Computed values

Formula, Symmetry, System, Method, Calculated band-gap energy [eV], lab value
o-zirconium(IV) nitride, -, -, DFT-HSE06, 1.97, band gap = 1.8 eV (optical absorption)
CuAu-I ordered In₀.₅Ga₀.₅As, -, -, GW (G₀W₀@r2SCAN), 0.70, "In0.5Ga0.5As (alloy): band gap = 0.8 eV (polycrystal, 100 K, direct, n = 5e16 to 2.5e18 cm-3, photoconductivity)"
monoclinic ordered RbIBr₀.₅Cl₀.₅, "Cm, no. 8", strained +3.38% in shear between [001] and [010], B1WC, 3.00, -
LuGaTeO6, P312, -, DFT-HSE06, 5.05, -
orthorhombic PdPt₅, "Cmmm, no. 65", -, HISS+SOC, 0.00, -
monoclinic PbSn₂Ta₉, "C2/m, no. 12", (100) in-plane biaxial strain of -1.2%, DFT-PBEsol, 0.00, -
Co3CuAl2, P3m1, at 6 GPa, DFT-r2SCAN, 0.00, -
MgTi5, P-6m2, "(11-20) surface, 4.4 Å film", DFT (LDA), 0.00, -
rhombohedral S₃SiSn, "R3c, no. 161", -, DFT (LDA), 0.90, -
WSnS2Se2, Cm, "sheet, 3 layers", HISS, 0.00, -
trigonal ordered Ga₀.₅Al₀.₅N, "P3m1, no. 156", -, r2SCAN+rVV10, 3.39, -
orthorhombic LiN₃Si₂, "Cmc2₁, no. 36", -, an optimally tuned hybrid, 7.43, "optical gap = 6.4 eV (the energy of exciton creation, at an unstated temperature, by diffuse reflectance)"